Simulation summary

According to PET-OMAD-S+D3(BJ) (machine-learned potential), Al1 In1 N2 in R-3m, no. 166 has an average κ_L at 300 K of 15.21 W m⁻¹ K⁻¹, an in-plane (⊥ c) lattice thermal conductivity at 300 K of 15.61 W m⁻¹ K⁻¹, a lattice thermal conductivity κ_L along c at 300 K of 14.42 W m⁻¹ K⁻¹ and an average lattice thermal conductivity of the isotopically pure crystal at 300 K of 15.23 W m⁻¹ K⁻¹.

According to PET-OMAD-S+D3(BJ) (machine-learned potential), B1 Ga1 P2 in R3m, no. 160 (biaxially strained by +2% in the (0001) plane) has an average κ_L at 300 K of 43.41 W m⁻¹ K⁻¹, an in-plane (⊥ c) lattice thermal conductivity at 300 K of 43.69 W m⁻¹ K⁻¹, a lattice thermal conductivity κ_L along c at 300 K of 42.86 W m⁻¹ K⁻¹ and an average lattice thermal conductivity of the isotopically pure crystal at 300 K of 46.35 W m⁻¹ K⁻¹.

At the r²SCAN level, β-strontium dibromide in Fm-3m, no. 225 shows an average κ_L at 300 K of 1.532 W m⁻¹ K⁻¹ and an average lattice thermal conductivity of the isotopically pure crystal at 300 K of 1.534 W m⁻¹ K⁻¹.

At the PET-OMat-S (machine-learned potential) level, Ge1 Si2 in Imma, no. 74 shows an average κ_L at 300 K of 48.87 W m⁻¹ K⁻¹ and an average lattice thermal conductivity of the isotopically pure crystal at 300 K of 54.70 W m⁻¹ K⁻¹.

At the PET-MAD-S 1.6+D3(BJ) (machine-learned potential) level, thortveitite (scandium pyrosilicate) in C2/m, no. 12 (pressure: 6 GPa) shows an average κ_L at 300 K of 7.890 W m⁻¹ K⁻¹ and an average lattice thermal conductivity of the isotopically pure crystal at 300 K of 7.900 W m⁻¹ K⁻¹. Experiment gives Sc2Si2O7 (C2/m) at ambient pressure a thermal conductivity of 9.3 W/(m K) (polycrystal, 295 K, steady-state thermoreflectance).

At the PET-MAD-S 1.6 (machine-learned potential) level, luzonite-type In3GaAs4 in P-43m, no. 215 shows an average κ_L at 300 K of 16.00 W m⁻¹ K⁻¹ and an average lattice thermal conductivity of the isotopically pure crystal at 300 K of 16.04 W m⁻¹ K⁻¹. In experiments on Ga0.25In0.75As (alloy, F-43m), the thermal conductivity is 0.08 W/(cm K) (polycrystal, 300 K).

According to PET-OMat-S (machine-learned potential), Al3 As1 In1 P3 in Amm2, no. 38 has an average κ_L at 300 K of 23.66 W m⁻¹ K⁻¹ and an average lattice thermal conductivity of the isotopically pure crystal at 300 K of 23.70 W m⁻¹ K⁻¹.

At the r²SCAN level, Mg4 O8 Si1 Sn1 in F-43m, no. 216 shows an average κ_L at 300 K of 11.49 W m⁻¹ K⁻¹ and an average lattice thermal conductivity of the isotopically pure crystal at 300 K of 11.74 W m⁻¹ K⁻¹.

According to PET-MAD-S 1.6 (machine-learned potential), InAlPSb in Pmm2 has an average κ_L at 300 K of 19.29 W m⁻¹ K⁻¹ and an average lattice thermal conductivity of the isotopically pure crystal at 300 K of 19.46 W m⁻¹ K⁻¹.

At the GGA-PBEsol level, anatase titania in I4_1/amd, no. 141 shows an average κ_L at 300 K of 9.997 W m⁻¹ K⁻¹ and an average lattice thermal conductivity of the isotopically pure crystal at 300 K of 10.03 W m⁻¹ K⁻¹. As measured, TiO2 (anatase, I41/amd) has a thermal conductivity of 5.7 W/(m K) (300 nm polycrystalline sputtered film, through-thickness, electrical conductivity below 3 S/m, pulsed light heating thermoreflectance).